DFT results

amorphous SiO (atomic ratio Si:O = 93:7, 2.329 g/cc); r2SCAN with HSE06's shift (remark: a learned potential made the glass; this method failed a lab check: refractive index); refractive index at 633 nm: 4.201
monoclinic ZrO2 [P21/c], H-La pair (H_{i}–La_{Zr}); HSE06 (remark: the host may rearrange around La_Zr–H_i(+2); shallow levels aren't counted); highest stable charge: 2 e
InGa4AlN6 [Pmm2]; r2SCAN; formation energy: -0.68 eV/atom
B4 Cr1 Ta1 [P6/mmm]; r2SCAN; width of hyperbolic range: 0.00 eV; mean interband ε2 from 800 to 2500 nm: 47
Cu2Ga2Se3S [C2]; HSE06; theoretical least direct gap: 1.54 eV; theoretical band gap with spin-orbit coupling: 1.53 eV [measured: CuGaS0.5Se1.5 (alloy, I-42d): band gap = 1.87 eV (experimental value quoted from Samanta)]
Cu1 Ga5 Ir6 [Cmmm]; r2SCAN (remark: metallic, and in good metals electrons carry most of the heat); bulk over shear modulus: 2.56; longitudinal sound speed: 4.89 km/s; transverse sound speed: 2.48 km/s; mean sound speed: 2.78 km/s; Debye temperature: 347 K; minimum lattice thermal conductivity: 0.96 W/(m K)
Au2 Ca1 Se4 Sn1 [I222]; r2SCAN+rVV10 (remark: elastically unstable); elastic constant (C11): 61.3 GPa; elastic constant (C12): 11.3 GPa; elastic constant (C13): 28.0 GPa; elastic constant (C22): 50.4 GPa; elastic constant (C23): 15.3 GPa; elastic constant (C33): 29.3 GPa
CsLiCeCl6 [P-31c]; r2SCAN+rVV10; electron density of states mass: 39 m_e; effective density of conduction states at 300 K: 6.1e+21 per cm³; distance to the next conduction band: 0.00 eV; hole mass: 16 m_e; hole density of states mass: 13 m_e; effective density of valence states at 300 K: 1.2e+21 per cm³